{"formula": "ThTe3", "sg": "P21/m", "xc": "r2SCAN+rVV10", "density [g/cm³]": 7.15, "energy above competing phases [meV/atom]": -24, "cohesive energy [eV/atom]": 4.63, "observed": "density 7.4 g/cm³ (ZrSe3 type, monoclinic, measured density, direct density measurement)"}
{"formula": "Na4CdAs2", "sg": "R-3m", "xc": "hybrid DFT (HSE06)", "theoretical least direct gap [eV]": 1.20, "density [g/cm³]": 2.93, "energy above competing phases [meV/atom]": 13}
{"formula": "KBi", "sg": "Imma, #74", "xc": "r2SCAN, for the best-conducting or the mean polarisation", "remark": "above a zero of ε1 at 0.63 eV that is too damped to count", "energy of the lowest plasmon for the best-conducting or the mean polarisation [eV]": 3.66}
{"formula": "Bi2InO4Br", "sg": "P4/mmm, #123", "xc": "hybrid DFT (HSE06)", "theoretical band gap [eV]": 2.49}
{"formula": "CsAgF4", "sg": "I4/mcm, #140", "xc": "DFT (r2SCAN)", "volume [Å³/atom]": 20.7}
{"formula": "BiCdO2Br", "sg": "Cmcm, #63", "xc": "r2SCANh", "theoretical band gap [eV]": 2.96, "observed": "BiCdO2Br (alloy, I4/mmm): band gap 2.76 eV (nanostructure, diffuse reflectance)"}
{"formula": "Sn3SiO8", "sg": "Immm", "xc": "SCAN", "energy of formation [eV/atom]": -2.06}
{"formula": "CsBaP7", "sg": "P21/m, #11", "xc": "r2SCAN+rVV10", "net moment [μB/atom]": 0.00}
{"formula": "BaPb(CO3)2", "sg": "Pmn21, #31", "xc": "DFT (r2SCAN)", "density [g/cm³]": 5.37, "energy above competing phases [meV/atom]": 3, "cohesive energy [eV/atom]": 5.68}
{"formula": "YPd2Be4", "sg": "I4/mmm, #139", "xc": "DFT (PBEsol)", "net moment [μB/atom]": 0.00}
{"formula": "ZnAl2GeN4", "sg": "Cmc21, #36", "xc": "r2SCAN+rVV10", "density [g/cm³]": 4.77, "energy above competing phases [meV/atom]": 18, "cohesive energy [eV/atom]": 5.07}
{"formula": "Ra2BiPaO6", "sg": "R-3, #148", "xc": "hybrid DFT (HSE06)", "theoretical least direct gap [eV]": 4.08}
{"formula": "cubic BAs", "sg": "F-43m, #216", "case": "-1.2% equibiaxial strain in (110)", "xc": "DFT (PBEsol)", "theoretical band gap [eV]": 0.92, "observed": "unstrained BAs (cubic (zinc blende), F-43m): band gap 1.82 eV (single crystal, 300 K, UV-visible absorption)"}
{"formula": "UO2Br2", "sg": "Pnma", "xc": "r2SCAN+U", "theoretical band gap [eV]": 1.69}
{"formula": "BaPd2Sb2", "sg": "I4/mmm, #139", "xc": "DFT (r2SCAN)", "width of the hyperbolic range of photon energy [eV]": 0.00, "chroma C*": 9, "lightness L*": 76, "redness a*": -5, "yellowness b*": 8, "least plasma energy over polarisations [eV]": 4.48}
{"formula": "rock-salt HfN", "sg": "Fm-3m, #225", "case": "uniaxially strained by +0.8% along [110]", "xc": "DFT (PBEsol)", "lowest optical phonon at the zone centre (negative if imaginary) [cm⁻¹]": 496.7, "electron-phonon coupling constant λ": 0.727, "electrons' mean free path at 300 K [nm]": 5.955}
{"formula": "SrPdP", "sg": "P-6m2, #187", "xc": "DFT (r2SCAN)", "width of the clear window above the lowest plasmon [eV]": 0.00, "width of the hyperbolic range of photon energy [eV]": 0.52, "chroma C*": 2, "lightness L*": 73, "redness a*": 0.00, "yellowness b*": 1}
{"formula": "CsZnSb2", "sg": "P21/c, #14", "case": "temperature: 300", "xc": "Boltzmann equation in PET-MAD, on a structure that the potential relaxed and DFT didn't", "mean lattice thermal conductivity at 300 K by the Boltzmann equation in a learned potential [W/(m K)]": 0.27, "lattice thermal conductivity in its best direction at 300 K by the Boltzmann equation in a learned potential [W/(m K)]": 0.31, "lattice thermal conductivity in its worst direction at 300 K by the Boltzmann equation in a learned potential [W/(m K)]": 0.22, "ratio of the best direction's lattice thermal conductivity to the worst's at 300 K by the Boltzmann equation in a learned potential": 1.42, "mean lattice thermal conductivity with one isotope of each element at 300 K by the Boltzmann equation in a learned potential [W/(m K)]": 0.27, "mean width of the phonons, as a share of their frequency, at 300 K by the Boltzmann equation in a learned potential [%]": 4.8}
{"formula": "defect chalcopyrite MgGa2Se4", "xc": "DFT (PBE)", "density [g/cm³]": 4.31, "energy above competing phases [meV/atom]": -14, "cohesive energy [eV/atom]": 3.26}
{"formula": "ZrO2", "sg": "P42/nmc", "case": "+1% uniaxial strain along [110]", "xc": "DFT (PBEsol)", "lattice constant a [Å]": 3.600, "lattice constant c [Å]": 5.169, "density [g/cm³]": 6.108, "mean distance to the nearest neighbour [Å]": 2.080, "shortest distance from Zr to its first shell of neighbours [Å]": 2.080, "longest distance from Zr to its first shell of neighbours [Å]": 2.080, "observed": "unstrained ZrO2 (P42/nmc): a = 3.599, c = 5.159 Å (powder X-ray diffraction); unstrained ZrO2 (tetragonal, P42/nmc): density 6.1 g/cm³ (theoretical density)"}
{"formula": "GeBiAsSe4", "case": "nanosheet", "xc": "hybrid DFT (HSE06)", "theoretical band gap [eV]": 0.36}
{"formula": "antiperovskite K3OBr", "xc": "r2SCAN+rVV10", "remark": "without LO-TO splitting", "top optical phonon [cm-1]": 270}
{"formula": "Na5SbO5", "sg": "C2/m, #12", "xc": "DFT (r2SCAN)", "density [g/cm³]": 3.69, "energy above competing phases [meV/atom]": 11, "cohesive energy [eV/atom]": 3.71}
{"formula": "MnTaO3F", "sg": "Cc", "xc": "r2SCAN+U", "largest atomic moment [μB]": 4.11, "magnetisation [T]": 0.00, "lead of parallel spins over the best other order [meV per magnetic atom]": -13}